Crystal & Space group & Case & experiment & Theory & Remark & Result \\
\hline
NiGeSe3 & C2/m & - & - & r²SCAN+rVV10 & - & mean phonon frequency ⟨ω⟩ for Ni atoms 201 1/cm; mean phonon frequency ⟨ω⟩ for Ge atoms 200 1/cm; mean phonon frequency ⟨ω⟩ for Se atoms 155 1/cm \\
CuO2Sc & C2/m & - & CuO2Sc (P63/mmc): volume = 12.77 Å³/atom (100 K, diffraction) & DFT (r2SCAN) & - & volume per atom 12.7 Å³ per atom \\
CoMo3Ni2Si3 & P3m1 & - & - & MACE-MPA-0 (machine-learned potential) & - & GH 31.24 GPa; VRH Young's modulus 88.49 GPa; stiffness matrix element C11 214.8 GPa; stiffness matrix element C12 151.6 GPa; stiffness matrix element C13 158.7 GPa; stiffness matrix element C33 220.9 GPa \\
ordered In0.4Al0.6P & R3m & +0.75% isotropic strain within the (10-10) plane & - & DFT (r2SCAN) & - & cell parameter along the c axis 49.36 Å; density 3.404 g/cm3; average nearest-neighbor distance ⟨dNN⟩ 2.418 Å; minimum distance from P to its nearest neighbors 2.364 Å; largest P–ligand distance in the first coordination shell 2.571 Å; strain perpendicular to the (10-10) plane -0.510 % \\
As2F12Ra & P1 & - & - & hybrid DFT (HSE06) & - & computed electronic band gap of a single layer 8.20 eV \\
beryllia (BeO) & F-43m & - & BeO (P63mc): longitudinal speed of sound = 11910 m/s (porosity 0.006); BeO (hexagonal, P63mc): Debye temperature = 1260 K; BeO (wurtzite, P63mc): transverse speed of sound = 7.411 km/s (298 K, Hill average of single-crystal elastic constants, ultrasonic pulse) & DFT (r2SCAN) & - & Pugh ratio (K/G) 1.36; longitudinal sound velocity vL 12.1 km s⁻¹; shear wave velocity 7.39 km s⁻¹; mean sound speed 8.16 km s⁻¹; Debye temperature θD 1280 K; glass limit of κ_lat 4.2 W m-1 K-1 \\
InYb2 & Pnma & - & - & DFT (r2SCAN) & - & elastic shear modulus 20.9 GPa; elastic modulus (E) 52.5 GPa; Poisson's ratio 0.26; density 8.77 g/cm3; B 34.4 GPa; universal anisotropic index 0.37 \\
Ba2Au3Zn4Sn & P-4m2 & - & - & DFT (r2SCAN) & - & ratio of absorption cross-section to particle volume for a small sphere suspended in water at wavelengths of 400 to 700 nm 20 μm²/μm³; ratio of absorption cross-section to particle volume for a small sphere suspended in water at wavelengths of 700 to 1350 nm 4.5 μm²/μm³ \\
AgCu7 & P4/mmm & - & - & DFT (PBEsol) & - & B0 159 GPa \\
Ba2LaTaO6 & C2/m & In substituting for Ta, 1 in 4 & - & optPBE-vdW & doubtful: the moment doesn't fit the electron count, so bands are partly filled on this k-mesh & total magnetization of the cell 1.846 Bohr magnetons; maximum local spin moment 0.178 Bohr magnetons \\
AgIn12La4 & Im-3m & - & - & DFT (r2SCAN) & - & orbital-resolved DOS at EF for La 5d (eV⁻¹ per La atom) 0.56; orbital-resolved DOS at EF for La 4f (eV⁻¹ per La atom) 0.15; orbital-resolved DOS at EF for Ag 4d (eV⁻¹ per Ag atom) 0.072; orbital-resolved DOS at EF for In 5s (eV⁻¹ per In atom) 0.091; orbital-resolved DOS at EF for In 5p (eV⁻¹ per In atom) 0.27 \\
Ba2Na3PaS6 & C2/m & - & - & r²SCAN+rVV10 & - & energy above hull (E_hull) 25 meV/atom; cohesive energy per atom 4.68 eV atom⁻¹; density 4.00 g/cm3; E_form (SOC) -1.924 eV atom⁻¹ \\